Computed values

We ran r2SCAN+U on Cu2FeAlO4 [P-3m1] and found that its magnetic moment per atom is 0.00 Bohr magnetons per atom.
When tetragonal Zr$_2$CoCu [No. 123] is calculated with DFT (r2SCAN), the magnetic moment per atom is 0.10 Bohr magnetons per atom.
We ran DFT (r2SCAN) on hexagonal Hf$_3$Zr$_3$MnBi$_2$ [No. 189] and found that its magnetic moment per atom is 0.00 Bohr magnetons per atom.
We ran DFT (r2SCAN) on hexagonal Hf$_2$B$_2$Bi [No. 187] and found that its magnetic moment per atom is 0.00 Bohr magnetons per atom.
We ran HISS on monoclinic MnVSe$_4$ [No. 10] and found that its magnetic moment per atom is 0.70 Bohr magnetons per atom.
We ran DFT (r2SCAN) on monoclinic Zn$_2$HfMo$_4$N$_8$ [No. 10] and found that its magnetic moment per atom is 0.00 Bohr magnetons per atom.
We ran vdW-DF-cx on rutile FeF2 [P42/mnm] (remark: in its own antiferromagnetic order) and found that its magnetic moment per atom is 0.00 Bohr magnetons per atom. When FeF2 (amorphous) is measured, the saturation moment per atom is 1.3 μB (film, approximate; saturated at high field, below 21 K, magnetization).
When orthorhombic MnRh$_4$Ir [No. 65] is calculated with DFT (r2SCAN), the magnetic moment per atom is 0.33 Bohr magnetons per atom.
We ran DFT (r2SCAN) on cubic Bi$_2$Mn$_2$O$_7$ [No. 227] and found that its magnetic moment per atom is 0.00 Bohr magnetons per atom.
We ran DFT (r2SCAN) on triclinic Ca$_{11}$LaPd$_{11}$ScF$_{72}$ [No. 1] and found that its magnetic moment per atom is 0.00 Bohr magnetons per atom.
We ran DFT (r2SCAN) on rhombohedral LiHf$_8$Ti$_{16}$C$_{16}$S$_{12}$ [No. 160] (remark: the magnetic order is undecided) and found that its magnetic moment per atom is 0.00 Bohr magnetons per atom.
We ran DFT (r2SCAN) on cubic Cs$_2$KCrH$_6$ [No. 225] and found that its magnetic moment per atom is 0.00 Bohr magnetons per atom.
When orthorhombic Cs$_3$Cu$_2$O$_4$ [No. 63] is calculated with DFT (r2SCAN), the magnetic moment per atom is 0.00 Bohr magnetons per atom.
When tetragonal UAsS [No. 139] is calculated with DFT (LDA), the magnetic moment per atom is 0.67 Bohr magnetons per atom. Experiment gives UAsS (P4/nmm) a saturation moment per atom of 0.39 μB (4.2 K, spontaneous moment from easy-axis magnetisation).
When EuHAsO4 [P2/c] is calculated with DFT (r2SCAN), the magnetic moment per atom is 1.00 Bohr magnetons per atom.
We ran DFT (r2SCAN) on monoclinic Rb$_3$Pa$_2$UN$_6$ [No. 12] and found that its magnetic moment per atom is 0.08 Bohr magnetons per atom.
When B20 CrGe [No. 198] (-1% equibiaxial strain in (001)) is calculated with DFT (PBEsol), the magnetic moment per atom is 0.35 Bohr magnetons per atom.
When Mn4SiO4(TeO3)Cl2 [P21/m] is calculated with r2SCAN+U+rVV10, the magnetic moment per atom is 0.00 Bohr magnetons per atom.
We ran r2SCAN+rVV10 on monoclinic K$_3$AgPu$_2$S$_6$ [No. 12] and found that its magnetic moment per atom is 0.67 Bohr magnetons per atom.
We ran DFT (r2SCAN) on SrAgRu2O8 [C2/m] and found that its magnetic moment per atom is 0.25 Bohr magnetons per atom.
When BaVN2 [Cmce] is calculated with DFT (r2SCAN), the magnetic moment per atom is 0.00 Bohr magnetons per atom.
When monoclinic Zr$_2$VSe$_6$ [No. 12] is calculated with HSE06+D3(BJ) (remark: doubtful: the cells may be in different spin or electronic states, so their differences needn't come from the stated change), the magnetic moment per atom is 0.11 Bohr magnetons per atom.
We ran DFT (r2SCAN) on Co4ZnSi3 [R3] and found that its magnetic moment per atom is 0.27 Bohr magnetons per atom.
We ran DFT (r2SCAN) on Ca4RhZn3 [Pmm2] and found that its magnetic moment per atom is 0.00 Bohr magnetons per atom.